## L21 Co<sub>2</sub>FeAl, (001) biaxial strain, ε = -3%
DFT-HSE06 results
electronic density of states near the Fermi level (within about 0.2 eV): 0.188 states/eV per atom
spin polarization near E<sub>F</sub>: 50.88 %
maximum site-projected spin moment: 3.148 μB
ΔE vs. the undeformed cell: 18.37 meV atom⁻¹
average of the two in-plane principal stresses (tension taken as positive): -9.696 GPa
experimental value: CoFe0.5Al0.5 (Pm-3m): ordered moment 2.68 μB (film, 10 nm, for Fe, 300 K, XMCD sum rules)

## YScO<sub>3</sub> (yttrium scandate) (R-3), for T = 300 K
DFT-r2SCAN results
ω at 50% κ<sub>ph</sub> accumulation (100 nm grains): 94 cm-1
ω at 90% κ<sub>ph</sub> accumulation (100 nm grains): 271 cm-1

## TmSnGe (Cmcm)
DFT-r2SCAN results
energy width ΔE of the hyperbolic window: 0.00 eV
average imaginary part of the interband relative permittivity (800–2500 nm): 32

## Ti<sub>3</sub>SbTe<sub>3</sub> (P6<sub>3</sub>/m)
r2SCAN+rVV10 results
E<sub>f</sub>: -0.8 eV/atom

## CaPdAuSi<sub>2</sub> (I-4m2)
DFT-r2SCAN results
D(E<sub>F</sub>) with spin-orbit interaction: 0.39 per eV per atom

## InGa<sub>2</sub>Al<sub>2</sub>P<sub>5</sub>(100) surface (I-4m2), slab thickness = 3.9 Å
DFT-PBEsol results
calculated E<sub>g</sub>: 1.7 eV

## BaLaNi<sub>2</sub>P<sub>2</sub> (P-3m1)
DFT-r2SCAN results
(ρλ)_max (worst transport axis): 148 ×10⁻¹⁶ Ω m²

## RbLiBr2 (Immm), -1.5% uniaxial strain along [100]
DFT-PBEsol results
calculated smallest direct gap: 4.186 eV

## Ce<sub>3</sub>UO<sub>8</sub> (R-3m)
r2SCAN+U results
intraband plasma frequency: 0.74 eV
r.m.s. Fermi speed: 0.81 ×10⁵ m/s
electrical resistivity times electron MFP: 75.1 ×10⁻¹⁶ Ω m²
min. plasma freq.: 0.17 eV
maximum plasma energy ħω_p: 0.90 eV
product of resistivity and electron mean free path along the most favourable axis: 51.1 ×10⁻¹⁶ Ω m²

## AgMgGaSe<sub>3</sub> (Cm), Ga<sub>Mg</sub>
r2SCAN+rVV10 with HSE06 band edges results
trap level E<sub>t</sub> − E<sub>v</sub> (+1/0): 1.27 eV
trap depth E<sub>c</sub> − E<sub>t</sub> (+1/0): 0.03 eV

## AgGeSiP<sub>3</sub> (Cm), for T = 600 K
DFT-r2SCAN results
lattice thermal conductivity (κ<sub>l</sub>) along [100]: 3.8 W/mK
lattice thermal conductivity κ<sub>l</sub> in the b direction: 6.3 W/mK
lattice thermal conductivity along the c axis: 3.9 W/mK

## Ca<sub>2</sub>CoFe<sub>2</sub>N<sub>3</sub> (C2/m)
DFT-r2SCAN results
total magnetic moment per atom: 0.0 Bohr magnetons per atom

## Ru2Ni (Cmcm), Co substituting for Ni, 1 in 12
DFT-HSE06 results
electronic density of states near the Fermi level (within about 0.4 eV): 0.803 states/eV per atom

## monoclinic silver antimony sulfide (C2/c)
r2SCAN+SOC results
S (undoped, third-best conducting axis, 900 K): 323 μV/K

## TaPd2 (Immm), (110) surface, ending in TaPd2 over TaPd2
DFT-r2SCAN results
perpendicular relaxation of the outermost palladium atoms away from the slab's central plane: -0.01 Å
perpendicular relaxation of the outermost tantalum atoms away from the slab's central plane: -0.07 Å

## YBiS<sub>3</sub> (P2<sub>1</sub>/m)
r2SCAN+SOC results
number density of carriers of each sign without doping at 900 K: 1.6e+16 per cm³

## Rb3Sc3UTe8 (R-3m)
r2SCAN+rVV10 results
E_above_hull: 16 meV atom⁻¹
cohesive energy E<sub>c</sub>: 4.12 eV/atom
volumetric mass density: 5.08 g/cm3
ΔE<sub>f</sub> with SOC: -1.368 eV/atom

## BaPt<sub>2</sub>BiAs (P2<sub>1</sub>/m)
DFT-r2SCAN results
energy width ΔE of the hyperbolic window: 0.00 eV
average imaginary part of the interband relative permittivity (800–2500 nm): 30

## MnPd<sub>4</sub> (I4/m)
DFT-PBEsol results
plasma energy of the carriers of each spin: 2.2 eV
per-spin electronic density of states D(E<sub>F</sub>): 0.59 per eV per atom
electron-phonon coupling strength for carriers of either spin: 0.24
spin-resolved λ<sub>tr</sub> (either spin channel): 0.25

## tetragonal CuAlSe<sub>2</sub>(101) grown on tetragonal CuInSe<sub>2</sub>(101), fit 2
r2SCAN+rVV10 with dielectric-dependent hybrid r2SCAN band edges results
remark: this method missed its lab check
valence band discontinuity ΔE<sub>v</sub> (positive if higher in CuAlSe<sub>2</sub>): -0.46 eV
conduction band discontinuity ΔE<sub>c</sub> (positive if higher in CuAlSe<sub>2</sub>): 1.32 eV

## Pt7InGe2 (I4/mmm)
DFT-r2SCAN results
(ρλ)_max (worst transport axis): 19.6 ×10⁻¹⁶ Ω m²

## krauskopfite (BaSi<sub>2</sub>O<sub>4</sub>(OH)<sub>2</sub>·2H<sub>2</sub>O)
r2SCAN shifted to the HSE06 gap results
refractive index for 589 nm light polarised parallel to the b-axis: 1.58
RI at 589 nm (8° from the c axis): 1.58
index of refraction at 589 nm approximately perpendicular to the bc-plane: 1.60
experimental value: refractive index 1.587 (krauskopfite, at 589 nm, single value)

## interface between Pt(001) and ZnO(10−10) (wurtzite type)
r2SCAN+rVV10 with HSE06 band edges results
n-type Schottky barrier: 0.702 eV
experimental value: Pt on ZnO: Schottky barrier for electrons 0.75 eV (298 K, vacuum-cleaved surface, photoresponse)

## MgMn<sub>5</sub>Se<sub>6</sub> (C2/m)
DFT-r2SCAN results
compression modulus: 71 GPa